Simulation summary

- BaZnGe (P6₃/mmc): PET-MAD-S 1.6 (machine-learned potential) volume 27.4 Å³/atom; vs measured: volume 27.68 Å³/atom (diffraction)
- CuZnGaSe₃ (Cm), Al_Zn, optimal growth conditions for forming the defect: r2SCAN with HSE06 band edges formation energy with Fermi level at valence band top (charge +1) -0.23 eV, formation energy with Fermi level at valence band top (charge 0) 0.94 eV
- AgCuHfSe3 (Cmcm): r2SCAN + SOC valence spin splitting 0.00 meV, valence spin splitting coefficient α 0.00 eV Å, conduction spin splitting 0.00 meV, conduction spin splitting coefficient α 0.00 eV Å
- CaGa2Br8 (C2/m): r2SCAN+rVV10 energy above hull 6 meV/atom, cohesive energy 3.13 eV/atom, density 3.76 g/cm³